First-principles data

NiPd4Pt2 [Cmmm] | r2SCAN+SOC | net spin magnetization: 0.24 T
intermetallic Co₅NiPt₄ [Pmmm] | r2SCAN+SOC | net spin magnetization: 1.13 T
V5Fe6Zn [Immm] | r2SCAN+SOC | net spin magnetization: 0.48 T
NbMo3Fe8 [P3m1] | r2SCAN+SOC | net spin magnetization: 1.54 T
iron manganese silicide Fe₂MnSi [P4/mmm] | r2SCAN+SOC | net spin magnetization: 1.81 T; vs measured: Fe2MnSi (Fm-3m): saturation moment per atom = 0.65 μB (magnetization)
intermetallic CrRuPt₂ [P4/mmm] | r2SCAN+SOC | net spin magnetization: 0.33 T
intermetallic Co₂ZnIn [Pmmm] | r2SCAN+SOC | net spin magnetization: 0.64 T
intermetallic MnPt₉Ga₂ [P4/mmm] | r2SCAN+SOC | net spin magnetization: 0.30 T
copper chromium fluoride CuCrF₆ [P1̄] | r2SCAN+SOC | net spin magnetization: 0.12 T
Ti2Mn [I4/mcm] | r2SCAN+SOC | net spin magnetization: 0.12 T
Fe2Ni3Rh4 [C2/m] | r2SCAN+SOC | net spin magnetization: 1.23 T
intermetallic Fe₂TiAl [P4/mmm] | r2SCAN+SOC | net spin magnetization: 0.60 T; vs measured: Fe2TiAl (phase not stated): saturation moment per atom = 0.0275 μB (4.2 K)
intermetallic Zr₂FeIr [P4/mmm] | r2SCAN+SOC | net spin magnetization: 0.16 T
V4MoMn5 [P4/mmm] | r2SCAN+SOC | net spin magnetization: 0.21 T
manganese rhodium gallium germanide Mn₂Rh₄GaGe [R3̄m] | r2SCAN+SOC | net spin magnetization: 0.98 T
intermetallic MnCu₃Zn₁₂ [P4/mmm] | r2SCAN+SOC | net spin magnetization: 0.17 T
intermetallic Hf₃Co₂Ir [Cmmm] | r2SCAN+SOC | net spin magnetization: 0.31 T
Y2Ti2Co15 [R-3m] | r2SCAN+SOC | net spin magnetization: 1.00 T